Simulation summary

* marcasite LiO2 in Pnnm, at 300 K: DFT (r2SCAN) median mean free path of heat-carrying phonons 8.2 nm, median group velocity of heat-carrying phonons 3.6 km/s, τ_median of heat-conducting phonons 2.0 ps
* Co1 O6 Sr2 Te1 in P-1, No. 2: r2SCAN+U shortest Te–O bond length 1.93 Å, shortest Co–O bond length 2.09 Å, shortest Sr–O bond length 2.53 Å
* GdScO3 in P63/mmc: DFT (r2SCAN) shortest Sc–O bond length 2.05 Å, shortest Gd–O bond length 2.32 Å
* Ga1 Mg1 Pt1 Sc1 in F-43m, No. 216: DFT (r2SCAN) wavelength at the reflectance minimum 450 nm, reflectance at the local minimum of the reflection spectrum 35 %
* Ga3 Ni1 Y2 in P3m1, No. 156: DFT (r2SCAN) principal EFG component Vzz at the Ni site 3.33 ×10²¹ V/m², EFG asymmetry parameter η at the Ni site 0.00, absolute value of eQV_zz/h at the nickel nucleus 13.1 MHz, frequency of the uppermost Ni NQR line 6.53 MHz
* Au3 In1 Sc4 in R-3m, No. 166, -1% (10-10) biaxial strain: DFT (PBEsol) lowest zone-centre optic mode frequency (negative when imaginary) 11.21 1/cm
* Ge2 Mg1 Pd1 Sr1 in I-4m2, No. 119: DFT (r2SCAN) (remark: metallic, and in good metals electrons carry most of the heat) electronic thermal conductivity from the Wiedemann–Franz law at 300 K 43 W/(m K), B/G ratio 1.62, speed of sound (longitudinal) 4.76 km/s, S-wave velocity VS 2.77 km/s, average speed of sound 3.08 km/s, θ_Debye 333 K, theoretical minimum κL 0.76 W/(m K)
* RaSrHfSnO6 in F-43m, K substituting for Ra, 1 in 4: PET-MAD-S 1.6 (machine-learned potential) substitution energy 2.42 eV
* Br3 Hg3 Sb2 Tl1 in Pbcm, No. 57: hybrid DFT (HSE06) calculated direct gap Eg^dir 1.68 eV, calculated Eg^SOC 1.59 eV, calculated direct band gap with SOC 1.72 eV
* Gd1 Hf1 Mg1 O6 Rb3 in P-6c2, No. 188: an estimate of Ce³⁺'s light (PBEsol ΔSCF and a learned potential's force constants) estimated Stokes shift for trivalent cerium 0.22 eV, est. emission FWHM per band (Ce³⁺ doublet, 300 K) 202 meV
* Hf2SnC in R3m: DFT (r2SCAN) small-sphere absorption in water over the 400–700 nm range 13 μm²/μm³, small-sphere absorption in water over the 700–1350 nm range 6.8 μm²/μm³
* C4 Cl2 Hf5 in P-3m1, No. 164: DFT (r2SCAN) mass per unit volume 10.10 g cm⁻³, E_hull (compound itself excluded from the hull) 22 meV/atom, E_coh 7.24 eV per atom, density of states at the Fermi energy 0.51 per eV per atom